## Ca2Ga3Al (P-6m2)
r2SCAN meta-GGA results
ΔEf: -0.51 eV atom⁻¹

## ZrSiS (I4/mmm)
PBEsol with the coupling to phonons results
γ: 3.16 mJ/(mol K²)

## BaUIr2 (R-3m)
HSE06 hybrid DFT results
calculated electronic band gap: 0.00 eV

## alpha-GeTe
PW91 results
atomic volume: 27.9 Å³ per atom
experiment: GeTe (Fm-3m): volume = 27.16 Å³/atom (diffraction)

## CsLiBeCl4 (Ama2)
GGA-PBE results
ΔEf: -1.79 eV atom⁻¹

## Fr2CeI4Br2 (I4/mmm)
r2SCAN+rVV10 results
crystallographic density Dx: 5.28 g/cm3
signed distance to the hull of all other phases (positive above): 5 meV atom⁻¹

## Y2RuIn (P4/mmm)
r2SCAN meta-GGA results
mean imaginary relative permittivity ε″ due to interband transitions in the 800–2500 nm range: 24.2
average C_abs/V of a small sphere in water (λ = 700–1350 nm): 5.7 μm² per μm³
average C_abs/V of a small sphere in water (λ = 400–700 nm): 15.4 μm² per μm³

## ZrGa3 (I4/mmm)
phonons alone in r2SCAN, at 300 K results
electron mean free path λ at 300 K (r2SCAN): 11.8 nm

## CsScCrF6 (I-4m2)
r2SCAN+U results
calculated min. direct gap: 2.97 eV

## BaMg2Sb2 (P-3m1), element: Sb
a learned potential, harmonic, on a structure that the potential relaxed and DFT didn't results
frequency of the softest zone-centre optic mode with a machine-learning interatomic potential (negative when imaginary): 74 1/cm
highest zone-centre mode wavenumber from an ML force field neglecting LO/TO splitting: 243 1/cm
phonon ω_min over cell-doubling q (ML potential, < 0 if imaginary): 44 1/cm
frequency of the most unstable phonon mode with a machine-learned interatomic potential (negative, or 0 if all modes are stable): 0 1/cm
upper limit of the phonon spectrum predicted by an ML potential: 269 1/cm
MLIP-predicted mean phonon wavenumber: 142 1/cm

## Hf2TiCN2 (P-3m1)
PET-OMat-S (machine-learned potential) results
atomic volume: 11.3 Å³ per atom

## CdZnCl4 (C2/m), two-dimensional structure, 1-layer-thick film
PBE+D3(BJ) results
cleavage energy: 0.20 J/m^2

## Cs2CdH4 (I4/mmm)
DD-RSH-CAM with spin-orbit coupling results
calculated electronic band gap: 3.63 eV

## Cs2Hg2ZnPo4 (C222)
HSE06 hybrid DFT results
calculated min. direct gap: 0.22 eV

## cubic GaAs, neutral Ga interstitial, 32-atom host supercell
GGA-PBE results
calculated gap between the highest occupied and lowest unoccupied levels: 0.000 eV

## WMoO4 (Cm), two-dimensional structure, 1-layer-thick film
PET-OMAD-S+D3(BJ) (machine-learned potential) results
cleavage energy: 0.55 J/m^2

## WHfC2 (P-6m2)
r2SCAN meta-GGA results
ΔEf: -0.20 eV atom⁻¹

## RbIn4IBr4 (P4)
r2SCAN+rVV10 results
crystallographic density Dx: 5.02 g/cm3
signed distance to the hull of all other phases (positive above): 50 meV atom⁻¹
crystal binding energy relative to isolated atoms: 2.78 eV atom⁻¹

## NaTl-type LiAl
PBE+D3(BJ) results
density of electronic states g(E) within roughly 0.2 eV on either side of the Fermi level: 0.170 states/eV per atom
Fermi-surface average of vF: 5.443 10⁵ m/s

## ZrPdSb (P63mc)
r2SCAN meta-GGA results
crystallographic density Dx: 8.80 g/cm3
signed distance to the hull of all other phases (positive above): 63 meV atom⁻¹
crystal binding energy relative to isolated atoms: 4.87 eV atom⁻¹
density of states at the Fermi energy: 0.35 per eV per atom

## RbBF4 (I41/amd)
r2SCAN meta-GGA results
atomic volume: 14.8 Å³ per atom
experiment: RbBF4 (Pnma): volume = 15.61 Å³/atom (diffraction)

## Mg2H2O3 (P-3m1), two-dimensional structure, 1-layer-thick film
PBE+D3(BJ) results
cleavage energy: 0.56 J/m^2

## Cs2Po (P-62m)
HSE06 hybrid DFT results
calculated electronic band gap: 1.88 eV

## TlCr5Te6Se2 (C2/m)
GGA-PBE results
calculated electronic band gap: 0.00 eV

## bcc Ta, (001)-plane biaxial strain: -1%
GGA-PBE results
atomic volume: 18.2 Å³ per atom
experiment: unstrained Ta (Im-3m): volume = 18.06 Å³/atom (diffraction)

## LiAgNb2O6 (R-3)
at 0 K, the Pockels tensor results
largest clamped electro-optic coefficient: 0.00 pm/V
largest clamped electro-optic figure of merit n³r/ε with ε along the field: 0.00 pm/V
clamped (n³r)_max: 0.0 pm/V

## Ti2Cd (I4/mmm), +0.8% biaxial strain in the (001) plane
vdW-DF-C09 results
atomic volume: 17.8 Å³ per atom
experiment: unstrained Ti2Cd (I4/mmm): volume = 18.36 Å³/atom (diffraction)

## B2AsN (P-4m2)
GGA-PBEsol results
bulk elastic modulus: 206 GPa

## ZnTi(BO3)2 (R-3), compare: mixture
RPBE results
RPBE equilibrium volume: 9.75 Å³ per atom
RPBE formation energy: -2.207 eV atom⁻¹

## Bi4Re2O13 (P2_1)
r2SCAN+rVV10 results
ΔEf: -1.58 eV atom⁻¹

## Hf5NbN6 (C2/m), (001) biaxial strain, ε∥ = +1.5%, ε⊥ = 0
PET-OMat-S (machine-learned potential) results
strain energy per atom: 9.483 meV atom⁻¹
average of the two in-plane principal stresses (tension taken as positive): 8.432 GPa

## NaMnTe2 (Pc)
r2SCAN meta-GGA results
crystallographic density Dx: 4.48 g/cm3
crystal binding energy relative to isolated atoms: 2.80 eV atom⁻¹
density of states at the Fermi energy: 0.175 per eV per atom
experiment: NaMnTe2 (P3m1): density = 4.068 g/cm³ (single crystal, X-ray density, single-crystal X-ray diffraction)